First-principles data

- ordered Mg0.8Zn0.2S (#10): r2SCAN+U, scaled to measurement photoluminescence (PL) emission energy of divalent manganese from r2SCAN with a Hubbard U correction 1.85 eV
- Hf2ZrNiPd3As4 (#6): r2SCAN meta-GGA hafnium 5d density of states at the Fermi energy per eV per hafnium atom 0.13, zirconium 4d density of states at the Fermi energy per eV per zirconium atom 0.14, nickel 3d density of states at the Fermi energy per eV per nickel atom 0.11, palladium 4d density of states at the Fermi energy per eV per palladium atom 0.058, arsenic 4s density of states at the Fermi energy per eV per arsenic atom 0.003, arsenic 4p density of states at the Fermi energy per eV per arsenic atom 0.059
- PrCo2P2 (#139), (101) surface plane, P termination above Co: r2SCAN meta-GGA surface energy per unit area 1.45 J/m^2
- La3SbBi2 (#71): PET-OMat-S (machine-learned potential) volume per atom 36.3 Å³/atom
- ZrGe2 (#139): rSCAN volume per atom 18.0 Å³/atom; vs lab value: ZrGe2 (Cmcm): volume 17.78 Å³/atom (diffraction)
- RuBO3 (R-3c), temperature: 300: Boltzmann equation in r2SCAN (remark: without scattering by spins) avg. lattice thermal conductivity (LTC) at 300 K with the r2SCAN meta-GGA 49.4 W/(m·K), minimum over directions of the lattice thermal conductivity κl at 300 K from r2SCAN Boltzmann transport 46.50 W/(m·K), κph anisotropy ratio (max/min, 300 K, r2SCAN-BTE) 1.09
- Y2Ni2Si3 (#63): r2SCAN meta-GGA Im ε_inter at ħω = 3 eV 13, Im ε_inter at ħω = 5 eV 10
- ordered LaAuSb0.5P0.5 (#156): GGA-PBEsol elastic constant C33 99.97 GPa, elastic constant C44 45.39 GPa, Poisson's ratio (Hill) 0.303, longitudinal sound speed in the polycrystalline material 3.848 km/s, aggregate shear-wave velocity VS 2.045 km/s, elastic Debye temperature θD 235.9 K
- Fr2NbIBr5 (I4mm): r2SCAN+rVV10 m(Nb) 0.70 μB
- SrAl4Sb2O12 (#87), holes in the valence band: r2SCAN + spin-orbit coupling Seebeck coefficient α for a doping density of 1e+18/cm³ at 300 K 572 uV/K, Seebeck coefficient α for a doping density of 1e+19/cm³ at 300 K 375 uV/K, Seebeck coefficient α for a doping density of 1e+20/cm³ at 300 K 188 uV/K, Seebeck coefficient α for a doping density of 1e+21/cm³ at 300 K 51 uV/K
- interface of AlAsSb (18.75% Sb) with In0.125Al0.4375Ga0.4375As on a (001) InP substrate: HSE06 + spin-orbit coupling CBO (second layer relative to the first layer) -0.091 eV, VBO (first layer relative to the second layer) -0.102 eV, theoretical bandgap of the first layer 1.491 eV, theoretical bandgap of the second layer 1.298 eV
- C13H8Cu2N3O4 (#9): r2SCAN+rVV10 energy above the ground-state hull 252 meV atom⁻¹, E_coh 5.30 eV atom⁻¹, ρ 2.07 g/cm3